| crystal | space group | functional | V/N [Å³ per atom] | lab value |
|---|---|---|---|---|
| TiPd5Au6 | Cmmm | r2SCAN | 16.1 | - |
| ZnCr2TiO6 | R3 | r²SCAN+U | 10.0 | - |
| K4RuO4 | C2/m | PBEsol | 18.6 | - |
| InS (indium(II) sulfide) | Pbca | r2SCAN | 26.0 | InS (Pnnm): volume = 23.29 Å³/atom (diffraction) |